First-principles data

In experiments on AlHO2 (Pnma), the bulk modulus is 145.3 GPa (ultrasonics by Haussühl). Calculations on diaspore (AlHO₂) with BEEF-vdW yield a bulk modulus B of 133 GPa.
With r2SCAN+U, we obtain for Cu₂NiO₇Sr₂Y (Ima2, #46) a bulk modulus B of 129 GPa.
Calculations on Mg2Ti2Rh3 (R-3m) with DFT-r2SCAN yield a bulk modulus B of 114 GPa.
Calculations on NaCdInCl6 (P312) with PET-MAD-S 1.6+D3(BJ) (machine-learned potential) yield a bulk modulus B of 27 GPa.
Calculations on O₆PbZr₂ (P2₁/c, #14) with DFT-r2SCAN yield a bulk modulus B of 167 GPa.
Calculations on CLa₂O₅ (Cmcm, #63) with DFT-r2SCAN yield a bulk modulus B of 115 GPa.
With PET-OMat-S (machine-learned potential), we obtain for O₄VZr (C2/m, #12) a bulk modulus B of 144 GPa.
With DFT-r2SCAN, we obtain for P₄S₃Y₈ (C2/m, #12) a bulk modulus B of 86 GPa.
With DFT-r2SCAN, we obtain for Ga₃GeY₃ (Imm2, #44) a bulk modulus B of 78 GPa.
Calculations on AuHf (P4/nmm, #129) with DFT-PBEsol yield a bulk modulus B of 157 GPa.
With r2SCAN+rVV10, we obtain for Ag₂GeHgTe₄ (I4̄, #82) a bulk modulus B of 46 GPa.
With DFT-r2SCAN, we obtain for CaY3Pd4 (P4/mmm) a bulk modulus B of 85 GPa.